Calculated properties

Sr vacancy in SrZn2(AsO4)2 in P21/c was studied in r²SCAN with HSE06 band edges (remark: further charges may be stable), where its free-to-bound emission linewidth at room temperature (electron capture in charge state -1) equals 0.71 eV. Within r²SCAN+rVV10, AgIn<sub>5</sub>Te<sub>8</sub> in No. 111 is found to have a ΔE<sub>hull</sub> of 0.0 meV per atom, an E<sub>coh</sub> of 3.00 eV atom⁻¹, a ρ<sub>calc</sub> of 5.78 g cm⁻³ and a heat of formation with spin-orbit effects included of -0.393 eV atom⁻¹. In the lab, it shows a formation enthalpy of -0.375 eV per atom (at 298 K, by electromotive force measurements).